Simulation summary

Task: estimate the HSE (25% exact exchange in Si, 33% in Ge) result for silicon alloyed with 40% germanium and grown at 900 °C with 10^19.63 gallium atoms per cubic centimeter.
Answer: acceptor level 0.0347 eV

Task: estimate the r2SCAN+U result for Mn5Sb2F30 (space group P-1).
Answer: energy of formation -2.41 eV/atom

Task: estimate the PBEsol result for NaI (space group Fm-3m).
Answer: longitudinal speed of sound in a polycrystal 2.792 km/s, transverse speed of sound in a polycrystal 1.558 km/s and elastic Debye temperature 161.4 K
When NaI (Fm-3m) is measured, the longitudinal speed of sound is 2.731 km/s (NaCl structure, polycrystal, derived from elastic constants and density, VRH average), the transverse speed of sound is 1.518 km/s (NaCl structure, polycrystal, derived from elastic constants and density, VRH average) and the Debye temperature is 164 K (cubic, single crystal).

Q: What does LDA give for cubic ordered ScZn₀.₅Cd₀.₅ (space group #225)?
A: The energy of formation is -0.36 eV/atom.

Q: What does PBEsol give for B2 NiAl (space group Pm-3m)?
A: The volume is 11.7 Å³/atom.
As measured, NiAl (Pm-3m) has a volume of 11.96 Å³/atom (diffraction).

Task: estimate the r2SCAN result for cubic PaTc₂Zr (space group #225).
Answer: density 11.39 g/cm³, cohesive energy 6.49 eV/atom and states at Fermi level 0.69 per eV per atom

Q: What does HSE06 give for 4H-MnO₃Sr?
A: The calculated band gap is 3.60 eV.
In experiments on MnO3Sr (4H hexagonal perovskite, P63/mmc), the band gap is 2.5 eV (film, UV-Vis transmission).

Task: estimate the r2SCAN+U result for Mg2FeSnO6 (space group R3).
Answer: density 4.98 g/cm³ and energy above competing phases 71 meV/atom

Q: What does r2SCAN give for tetragonal C₄N₄PtZn (space group #119)?
A: The density is 3.33 g/cm³, the energy above competing phases is 242 meV/atom and the cohesive energy is 5.57 eV/atom.

Task: estimate the r2SCAN+rVV10 result for rhombohedral C₂F₂Hf₂Ti (space group #166).
Answer: density 9.14 g/cm³, cohesive energy 7.11 eV/atom and states at Fermi level 0.222 per eV per atom

Q: What does r2SCAN give for orthorhombic Be₄HHf₃ (space group #44)?
A: The density is 9.29 g/cm³, the energy above competing phases is 20 meV/atom, the cohesive energy is 4.82 eV/atom and the states at Fermi level is 0.52 per eV per atom.

Q: What does LDA give for a free-standing 2D crystal of tetragonal O₂PbSn (space group #129) (2-layer stack)?
A: The cleavage energy is 0.34 J/m2.

Q: What does r2SCAN+D4 give for monoclinic AlBi₂BrSe₄ (space group #12)?
A: The net moment is 0.00 μB/atom.

Task: estimate the HSE06 result for monoclinic CuRbS₄ (space group #15).
Answer: calculated band gap 2.21 eV

Q: What does r2SCAN+U give for orthorhombic CrF₄Li₂ (space group #71)?
A: The net moment is 0.00 μB/atom.

Q: What does PBE give for trigonal LuO₃Y (space group #156) (biaxial ε_∥ = +1%, (0001) plane)?
A: The energy relative to the unstrained cell is 2.310 meV/atom and the mean in-plane stress, positive in tension is 2.755 GPa.

Q: What does r2SCAN+rVV10 give for CaIn2Te (space group I4/mmm)?
A: The energy of formation is -0.70 eV/atom.

Q: What does r2SCAN, of the electrons alone give for Ti2CO2 (space group P-3m1)?
A: The birefringence is 1.977 and the refractive index is 3.621.

Q: What does GW (G0W0 from PBEsol) give for antifluorite Rb₂Se (space group #225)?
A: The calculated smallest direct gap is 3.705 eV.

Task: estimate the PBE+D2 result for a sheet of CoTe2 (space group P-3m1) (3 layers).
Answer: work function 4.84 eV

Task: estimate the PBE+D3(BJ) result for a sheet of α-TiCl3 (space group R-3) (2 layers).
Answer: cleavage energy 0.24 J/m2

Q: What does LDA give for A15 GeMo₃?
A: The energy of formation is -0.22 eV/atom.
As measured, it has a formation enthalpy of -21 kJ/mol, or -0.0544 eV/atom.

Task: estimate the PET-OMAD-S (machine-learned potential) result for zinc-blende BeTe.
Answer: shear modulus (Hill average) 38.46 GPa, Young's modulus (Hill average) 94.58 GPa, elastic constant C11 94.38 GPa, elastic constant C12 40.22 GPa, elastic constant C44 48.66 GPa and highest zone-centre vibration of the computed cell 542.7 cm⁻¹
Experimentally, BeTe (F-43m) has a C11 of 89 GPa (film, Raman frequencies of folded acoustic phonons).

Q: What does LDA give for RhCuAg2 (space group P4/mmm)?
A: The density of states within about 0.2 eV of the Fermi level is 0.883 states/eV per atom, the mean Fermi velocity is 3.627 10⁵ m/s, the spin polarisation near the Fermi level is -16.74 % and the largest spin moment on one atom is 0.247 μB.